r2SCAN meta-GGA predicts that HfGa$_2$Al (space group No. 119) (remark: metallic, and in good metals electrons carry most of the heat) has a B/G of 1.33, a longitudinal speed of sound of 5.21 km s⁻¹, a shear sound velocity of 3.19 km s⁻¹, an average speed of sound of 3.52 km s⁻¹, a Debye temperature θ$_D$ of 409 K and a lower limit of lattice thermal conductivity of 0.98 W/(m·K). r2SCAN+rVV10 gives As (space group No. 166) a volume of 24 Å³ per atom. As measured, As (Cmce) has a volume of 22.13 Å³/atom (diffraction). r2SCAN meta-GGA predicts that Hf$_2$AgZn$_{16}$ (space group No. 160) has a position of the reflectivity dip of 730 nm and a R at the reflectance dip of 54 %. vdW-DF2 gives W2SiGe (space group P2/m) an E$_f$ of 0.6 eV per atom.